KNi2S2 (space group I4/mmm)
functional: r2SCAN
computed band gap: 0.0 eV
lab value: band gap 0 eV (a metal, no gap)

VCrAs2 (space group Pmc2_1)
functional: r2SCAN
computed band gap: 0.0 eV

Sc2NF3 (space group R-3m)
functional: HSE06
computed band gap: 4.4 eV

Zn2GeO4 (space group R-3), on the r2SCAN structure
functional: LC-ωPBE
computed band gap: 9.6 eV
lab value: band gap 4.68 eV

rhombohedral lanthanum gallate, +3.6% biaxial strain in the (0001) plane, other dimensions held
functional: HSE06
computed band gap: 4.6 eV
lab value: unstrained LaGaO3 (Pnma): band gap 4.4 eV

Ca4Mg (space group I4/m)
functional: r2SCAN
computed band gap: 0.0 eV

Y4Pt3Ga (space group Pmm2), +2% biaxial strain in the (001) plane, other dimensions held
functional: PBEsol
computed band gap: 0.0 eV

Cs2NaAlH6 (space group Fm-3m)
functional: r2SCAN
computed band gap: 2.7 eV

Ce3Ga3Ge2O10S3 (space group P-62c)
functional: LAK
computed band gap: 0.7 eV

iodyl fluoride (space group Cc), +2% biaxial strain in the (010) plane
functional: DD-r2SCANH
computed band gap: 4.5 eV

Cs3FeS3 (space group Cmce)
functional: HSE06
computed band gap: 2.8 eV

Ca2ScIO6 (space group R3)
functional: LC-ωPBE
computed band gap: 9.2 eV

hafnium molybdate (space group P-3m1)
functional: HSE06
computed band gap: 4.7 eV

ruthenium(III) oxide (space group R-3c)
functional: HSE06
remark: doubtful
computed band gap: 0.6 eV

CaHgBr2 (space group R-3m)
functional: HSE06
computed band gap: 3.8 eV

BaLa2Se4 (space group I-42d)
functional: HSE06
computed band gap: 2.6 eV

Y3PtAl3Sn2 (space group P-62m)
functional: HSE12s
computed band gap: 0.0 eV

BaTiAs2O8 (space group P-3), +1.5% biaxial strain in the (0001) plane
functional: PBEsol
computed band gap: 2.7 eV

Sr5Zn6 (space group Cmmm)
functional: r2SCAN
computed band gap: 0.0 eV

(001)-oriented YAgSnTe3 surface (space group P2_1/m), 9.4 Å film
functional: HSE06
computed band gap: 1.6 eV

Ta3Zr3VBi2 (space group P-62m)
functional: SOGGA
computed band gap: 0.0 eV

Mg4Al6O12Se (space group I-43m)
functional: HSE06
computed band gap: 5.0 eV

PbGe2O6 (space group P2_12_12)
functional: HSE06
computed band gap: 1.9 eV

CaIr4In2Ge4 (space group I-42m)
functional: r2SCAN
computed band gap: 0.1 eV